First-principles data

the barium cadmium oxide BaCd2O3 (#71) was studied in DFT-HSE06, where its theoretical band gap equals 1.6 eV.

C16H14N4OS (P-1) was studied in DFT-HSE06, where its theoretical band gap equals 3.9 eV.

Within DFT-HSE06, Li4Ba2GeSi (#25) is found to have a theoretical band gap of 0.0 eV.

Within DFT-HSE06, lithium peroxide (#187) (pressure: 8 GPa) is found to have a theoretical band gap of 3.8 eV. In experiments on LiO (P63/mmc) at ambient pressure, the optical gap is 3.0 eV (powder, 295 K, UV/Vis diffuse reflectance).

Within DFT-r2SCAN, intermetallic Rh3ZnIn3 (#166) is found to have a theoretical band gap of 0.0 eV.

Within rev-vdW-DF2, Sr2Ag3In (Cm) (at 3 GPa) is found to have a theoretical band gap of 0.0 eV.

Ce3CmZr4O14 (#166) was studied in r2SCAN+U, where its theoretical band gap equals 1.5 eV.

Chevrel-phase HgMo6S8 was studied in DFT-r2SCAN, where its theoretical band gap equals 0.0 eV.

Within DFT-HSE06, the nickel silicide Ni2Si3 (#194) (at the lattice parameters of Pt2Si3) is found to have a theoretical band gap of 0.0 eV.

Within DFT-r2SCAN, intermetallic SrIr2Al9 (#141) is found to have a theoretical band gap of 0.0 eV.

SbS2 (#12) was studied in DD-r2SCANH with spin-orbit coupling, where its theoretical band gap equals 1.7 eV.

Within DFT-r2SCAN, the praseodymium nickel silicide PrNiSi2 (#63) (remark: 4f levels left out) is found to have a theoretical band gap of 0.0 eV.

Within DFT-HSE06, the sodium lanthanum plutonium sulfide Na3LaPu2S6 (#12) is found to have a theoretical band gap of 2.1 eV.

the strontium tungsten fluoride SrWF6 (#148) was studied in DFT-HSE06, where its theoretical band gap equals 2.1 eV.

Within BEEF-vdW, intermetallic LaCu2Zn2 (#139) is found to have a theoretical band gap of 0.0 eV.

CaNbNO2 (#140) was studied in DFT-HSE06, where its theoretical band gap equals 1.7 eV. In the lab, CaNbNO2 (alloy, Pnma) shows a band gap of 2.0 eV.